Calculated properties

r2SCAN+rVV10 run on orthorhombic BaO6PdTi2 (space group Cmmm) finished: theoretical density = 4.43 g/cm3, cohesive energy of the solid = 6.03 eV per atom
r2SCAN, from the optical spectrum run on cubic Au2InLu (space group Fm-3m) finished: Drude plasma frequency = 6.81 eV
PET-MAD-S 1.6 (machine-learned potential) run on wurtzite indium nitride (space group P63mc), +3% (0001) biaxial strain, out-of-plane dimension fixed finished: ΔE vs. the undeformed cell = 26.86 meV per atom, direction-averaged in-plane stress σ_ip (positive for tension) = 8.607 GPa
DFT (r2SCAN) run on BaAuGa (space group P213) finished: E_f = -0.74 eV per atom
PBE0@PBE run on orthorhombic AlGaPSb (space group Pmm2) (remark: doubtful: the step to a band edge, which was taken from another method's bands, may not hold here) finished: calculated energy band gap = 1.56 eV
PET-OMAD run on trigonal Y3TaC2H4 (space group P-3m1) finished: isochoric thermal pressure coefficient γ_V (ML potential, 300 K) = 2.84 MPa/K
PET-OMat-S (machine-learned potential) run on α-Ti (space group P63/mmc), +3% biaxial strain in the (0001) plane finished: V/N = 18.1 Å^3/atom; vs expt.: unstrained Ti (P63/mmc): volume = 17.66 Å³/atom (diffraction)
DFT (r2SCAN) run on LiZr2Pb (space group F-43m) finished: theoretical density = 7.27 g/cm3, cohesive energy of the solid = 3.86 eV per atom, N(E_F) = 0.68 per eV per atom